- TbMnO3 (orthorhombic distorted perovskite, Pnma, Z = 4, single crystal, 300 K, Pbnm setting, diffraction): volume of the conventional unit cell (experimental) 229.8 Å³